Computed values

We ran r2SCAN+U on MnGa2AsO8 in Cmmm and found that its Fermi-level DOS projected onto Mn 3d orbitals (per eV per Mn atom) is 0.24, its Fermi-level DOS projected onto Ga 4s orbitals (per eV per Ga atom) is 0.00, its Fermi-level DOS projected onto Ga 4p orbitals (per eV per Ga atom) is 0.008, its Fermi-level DOS projected onto As 4s orbitals (per eV per As atom) is 0.00, its Fermi-level DOS projected onto As 4p orbitals (per eV per As atom) is 0.005 and its Fermi-level DOS projected onto O 2p orbitals (per eV per O atom) is 0.51. When Ca4Te2SeS in P2/m is calculated with r2SCAN+rVV10, the mean atomic volume is 27.9 Å³/atom. We ran DFT (r2SCAN) on ordered La3N2Se0.5S0.5 in C2/m and found that its mass density is 6.552 g/cm3, its average nearest-neighbour interatomic distance is 2.668 angstrom, its lattice constant a is 20.89 angstrom, its b lattice parameter is 3.843 angstrom, its c lattice constant is 6.663 angstrom and its β angle of the conventional unit cell is 108.6 degrees. When PuRu2 in Fd-3m is calculated with DFT (r2SCAN), the average Pu Bader charge is 1.18 e and the average Ru Bader charge is -0.59 e. We ran DFT-PBEsol on Nb6SnBi in Pm-3 (remark: without LO-TO splitting) and found that its top zone-centre optical mode is 203 1/cm. When a N_{O} center in alpha-BaHf(PO4)2 (crystallographic position 8j, x/a = 0.03, y/b = 0.26, z/c = 0.31) is calculated with r2SCAN with HSE06 band edges, the zero-phonon transition energy for electron capture by the q = 0 defect is 4.30 eV. We ran DFT (LDA) on SrZrSb in I4/mmm and found that its mean atomic volume is 27.6 Å³/atom. In experiments on AsO2 (Pnma), the volume is 13.63 Å³/atom (diffraction). We ran r2SCAN+rVV10 on AsO2 in Pc and found that its mean atomic volume is 13.9 Å³/atom. We ran GW (G0W0 from r2SCAN) on a Te_{Cl} center in BaH2O7Cl2 in C2/c (1 out of 4) and found that its calculated largest energy gap near the Fermi level is 4.509 eV and its calculated energy of the lowest unoccupied state relative to the highest occupied state is 2.806 eV. Measurements on CaAuSb (P63/mmc) find a volume of 23.85 Å³/atom (diffraction). We ran PET-OMAD-S (machine-learned potential) on CaAuSb in P63mc and found that its mean atomic volume is 23.7 Å³/atom. When PtTe in R-3m is calculated with r2SCAN+rVV10, the vibrational free energy at 50 K is 21 meV atom⁻¹, the vibrational free energy at 100 K is 15 meV atom⁻¹, the vibrational free energy at 200 K is -12 meV atom⁻¹, the vibrational free energy at 298 K is -50 meV atom⁻¹, the vibrational free energy at 600 K is -211 meV atom⁻¹ and the vibrational free energy at 1000 K is -484 meV atom⁻¹. When Cr4Co11H15 in I4/m is calculated with DFT (r2SCAN), the elastic shear modulus is 95 GPa and the E is 235 GPa. When Ti3ZnGa3Ge2 in P-62m (on the lattice of Sc3ZnGa3Ge2) is calculated with HSE12, the calculated electronic band gap is 0.00 eV. We ran DFT (r2SCAN) on a (0001) slab of Y2Pd6B in R-3m (13.9 Å thick) and found that its γ_surf is 1.36 J/m². We ran DFT (r2SCAN) on ordered BaZr0.125Ti0.875O3 in I4mm and found that its first-neighbor distance r(Ti–O) is 1.81 angstrom, its first-neighbor distance r(Zr–O) is 2.03 angstrom and its first-neighbor distance r(Ba–O) is 2.78 angstrom. When Cs2AgP in Cmcm is calculated with r2SCAN+rVV10, the bandgap pressure coefficient αP is -62.2 meV/GPa, the calculated slope of Eg versus the natural logarithm of volume is 1.38 eV, the calculated dE_g^dir/d ln V is 0.96 eV and the hydrostatic bulk modulus is 22.2 GPa. We ran DFT (r2SCAN) on a-Co88P12 (remark: a learned potential made the glass; some cells are partly ordered) and found that its ρ is 8.44 g/cm3. We ran DFT (r2SCAN) on a (01-1) slab of K2NaH2IO6·4H2O in P-1 and found that its γ_surf is 0.30 J/m². When Sb-121 Mossbauer data on Ti4AlSb in C2/m is calculated with DFT (r2SCAN), the isomer shift (IS) at the Sb site relative to InSb is 2.14 mm/s, the quadrupole coupling eQV_zz at the Sb site is -4.79 mm/s, the EFG Vzz (Sb) is 10.9 ×10²¹ V/m² and the antimony electric field gradient (EFG) asymmetry parameter is 0.57. When Mg3Ru2RhSn3 in P-62m is calculated with DFT (r2SCAN), the real part of the dielectric function at 633 nm is -0.57 and the imaginary part of the dielectric function at 633 nm is 14. When MgAu8In2 in Immm is calculated with DFT (r2SCAN), the mean atomic volume is 18.9 Å³/atom. When Ba3Al2P4 in Pnma is calculated with r2SCAN+rVV10, the B/G ratio is 1.74, the vl is 4.56 km/s, the transverse speed of sound is 2.60 km/s, the Debye sound velocity vD is 2.89 km/s, the T_Debye is 287 K and the amorphous limit of the lattice thermal conductivity is 0.60 W/mK. When a (10-10) slab of Pr2Co2I in P63/mmc (half a plane of Pr termination above Co2I) is calculated with r2SCAN+rVV10, the WF is 2.65 eV. When Hg2GeTe4 in I-4 is calculated with r2SCAN+rVV10 shifted to the HSE06 gap, the ordinary refractive index at 589 nm is 4.16 and the index of refraction along c at a wavelength of 589 nm is 4.41. We ran r2SCAN with HSE06's shift on non-crystalline Si0.9Y0.1O0.549N0.934 (remark: a learned potential made the glass) and found that its calculated optical band gap (Tauc) is 4.537 eV and its refractive index at 633 nm is 1.872. When LiCuMnSnO4 in I-4 is calculated with r2SCAN+U (remark: the magnetic order is undecided), the net magnetic moment μ is 0.62 μB per atom. When TaRuNiCu in Pmmm (on the lattice of TaRuPtCu) is calculated with DFT (r2SCAN), the near-Fermi-level density of states (DOS, window half-width ≈ 0.2 eV) is 0.242 states/eV per atom, the highest spin moment of any atom is 0.000 μB, the direction-averaged Drude plasma frequency is 2.620 eV and the bulk resistivity × MFP, directional mean is 37.24 10⁻¹⁶ Ω m². When an Al_{Si} center in lanthanum pyrosilicate in C2/m (growth conditions most conducive to defect formation) is calculated with r2SCAN with HSE06 band edges, the formation energy in the +1 charge state with the Fermi level at the valence band maximum is 2.15 eV, the formation energy in the 0 charge state with the Fermi level at the valence band maximum is 2.38 eV and the formation energy in the -1 charge state with the Fermi level at the valence band maximum is 3.40 eV. When a B_{Si} center in moganite (silicon(IV) oxide) in C2/c (8f site, fractional coordinates 0.17, 0.25, 0.15) is calculated with hybrid DFT (HSE06) (remark: further charges may be stable), the (0/−) thermodynamic transition level above the valence band edge is 1.77 eV and the (0/−) thermodynamic transition level below the conduction band edge is 6.01 eV. When Ho3O3(AsO4) in C2/m is calculated with hybrid DFT (HSE06) (remark: 4f levels left out), the calculated minimum direct band gap is 5.60 eV. When TiTa5 in P21/m is calculated with DFT (r2SCAN), the Fermi-level DOS projected onto Ti 3d orbitals (per eV per Ti atom) is 1.66 and the Fermi-level DOS projected onto Ta 5d orbitals (per eV per Ta atom) is 1.08. We ran DFT (r2SCAN) on ordered In0.5Al0.5N in Pmc21 and found that its energy above the convex hull is 39 meV atom⁻¹, its energy of cohesion is 4.72 eV per atom and its mass density is 5.52 g/cm3.